First-principles data

Na2MnI2Cl2 (C2/m) by HSE06 hybrid DFT → calculated direct band gap 4.51 eV, calculated band gap with SOC 4.36 eV
Na2NiNpO6 (I4/mmm) by HSE06 hybrid DFT → calculated direct band gap 1.93 eV, calculated band gap with SOC 1.77 eV
monoclinic LaBiOS2 by r2SCAN+rVV10 → calculated direct band gap 1.02 eV; vs observed: LaBiOS2 (tetragonal layered, CeOBiS2 type, P4/nmm): band gap 1.0 eV (powder, diffuse reflectance)
gamma-CuI (F-43m) by HSE06 hybrid DFT → calculated direct band gap 2.72 eV, calculated band gap with SOC 2.49 eV, calculated minimum direct band gap with spin-orbit coupling 2.49 eV; vs observed: band gap 3.0 eV, band gap 3.1 eV (zincblende)